Simulation summary

NbCuZn2 (space group #123) by GGA-PBEsol (remark: without LO-TO splitting) => highest Γ-point phonon frequency 237 cm⁻¹
Cr8O21 (space group P-1) by r²SCAN+U (remark: has imaginary modes; without LO-TO splitting) => highest Γ-point phonon frequency 1088 cm⁻¹
MgNiCuZn (space group #216) by HSE (remark: without LO-TO splitting) => highest Γ-point phonon frequency 297 cm⁻¹
hexagonal-diamond germanium, shear strain of +1.5% between the [0001] and [11-20] directions by BEEF-vdW (remark: without LO-TO splitting) => highest Γ-point phonon frequency 277 cm⁻¹; vs measured: unstrained Ge (4-layer polytype, P63/mmc): highest zone-centre phonon 299 cm⁻¹ (powder, Raman)